| Crystal | Space group | System | Method | Remark | Result | lab value |
|---|---|---|---|---|---|---|
| amorphous B–C–N–H (46 at.% B, 15 at.% C, 10 at.% N and 29 at.% H, 2.484 g/cc) | - | - | r2SCAN+rVV10 | a learned potential made the glass; the glass is under strong stress; this method failed its lab check; its conductivities tend to be low | κ_AF(300 K) 1.59 W m⁻¹ K⁻¹; thermal diffusivity (300 K) 0.639 mm²/s | - |
| La₄SbPSe₂ | P2/m, #10 | - | r2SCAN+rVV10 | - | average net Bader charge per La atom 1.60 e; average net Bader charge per Sb atom -1.66 e; average net Bader charge per P atom -1.86 e; average net Bader charge per Se atom -1.45 e | - |
| ZrCoP | Pnma, #62 | CB electrons | HSE06 + spin-orbit coupling | - | Seebeck coefficient (1e+18 cm⁻³ doping, 300 K) -19 μV K⁻¹; Seebeck coefficient (1e+19 cm⁻³ doping, 300 K) -20 μV K⁻¹; Seebeck coefficient (1e+20 cm⁻³ doping, 300 K) -26 μV K⁻¹; Seebeck coefficient (1e+21 cm⁻³ doping, 300 K) -26 μV K⁻¹ | - |
| Sr₁₃Y₆F₄₃ | R3, #146 | - | r2SCAN meta-GGA | - | effective density of states in the valence band at room temperature 3.8e+20 cm⁻³ | - |
| La₆Bi₂AsSe₃ | C2/m, #12 | - | r2SCAN+rVV10 | - | band center ε_6p − E_F of occupied Bi states -2.24 eV; As 4s orbital occupancy per atom 1.5; band center ε_4s − E_F of occupied As states -10.57 eV; As 4p orbital occupancy per atom 3.8; band center ε_4p − E_F of occupied As states -2.63 eV; Se 4p orbital occupancy per atom 4.5 | - |
| ZrTaB₄ | P6/mmm, #191 | - | r2SCAN meta-GGA | - | DOS at the Fermi level 0.21 per eV per atom | - |
| Ca₂SrTi₂O₇ | I4/mmm, #139 | - | DFT (PBEsol) | - | mean atomic volume 12 Å³/atom | - |
| TiGe₂O₆ | P-31m, #162 | - | r2SCAN+rVV10 | - | mean atomic volume 10 Å³/atom | - |
| Sc₄CSb₂ | I4/mmm, #139 | - | r2SCAN+rVV10 | - | volumetric mass density 4.98 g/cc; decomposition energy ΔE_d (compound minus competing phases) -21 meV per atom; cohesive energy 5.32 eV atom⁻¹; D(E_F) 0.69 per eV per atom | - |
| amorphous Hf₀.₆₃Zr₀.₂Al₀.₁₇O₁.₉₁₅ | - | - | r2SCAN+rVV10 | a learned potential made the glass | gravimetric density 7.794 g/cc; elastic modulus 140.256 GPa; average cation coordination number 6.100; mean bond length ⟨d⟩ 2.072 Å; formation energy per atom (E_form) -3.624 eV atom⁻¹ | - |
| HfTi₂Al₅ | I4/mmm, #139 | - | r2SCAN meta-GGA | - | real part of the dielectric function at 633 nm -0.14; dielectric loss factor ε″ at 633 nm wavelength 28 | - |
| AgAsOF₄ | P2₁/c, #14 | - | HSE06 hybrid DFT | - | theoretical band gap E_g 3.7 eV | - |
| Ag₂H₂P₂O₇ | Fddd, #70 | - | r2SCAN meta-GGA | - | mean atomic volume 12 Å³/atom | volume = 11.62 Å³/atom (diffraction) |
| ErS₂ | P4/nmm, #129 | - | r2SCAN + spin-orbit coupling | The undoped crystal's own electrons and holes change the coefficient by 10 μV/K or more up to 10²⁰ per cm³ at 300 K, up to 10²¹ at 600 K and up to 10²¹ at 900 K, and the second set's often at heavier doping and lower temperature too. Those values hang on the overlap, and on giving electrons and holes the same relaxation time. r2SCAN can close a real gap | intrinsic Seebeck coefficient along the a axis at room temperature 1 μV K⁻¹; intrinsic Seebeck coefficient along the a axis at 600 K 1 μV K⁻¹; intrinsic Seebeck coefficient along the a axis at 900 K 1 μV K⁻¹; Seebeck coefficient along c at zero doping and T = 300 K 10 μV K⁻¹; Seebeck coefficient along c at zero doping and T = 600 K 18 μV K⁻¹; Seebeck coefficient along c at zero doping and T = 900 K 20 μV K⁻¹ | - |
| Rb₂Hg(SeO₃)₂ | R-3m, #166 | - | r2SCAN meta-GGA | - | frequency of the highest phonon mode 808 cm⁻¹; average phonon frequency 274 cm⁻¹; Debye temperature from the mean phonon frequency 525 K; largest phonon band gap 203 cm⁻¹; energy of zero-point lattice vibrations 50.9 meV per atom; specific isochoric heat capacity c_v at T = 298 K 0.362 J g⁻¹ K⁻¹ | - |
| TiO₂(112) (I4₁/amd)/Si₃Ge(110) [diamond structure (100)] interface | - | - | r2SCAN+rVV10 | - | closest atomic contact across the interface 1.71 Å; interface dipole Δ 0.40 eV | - |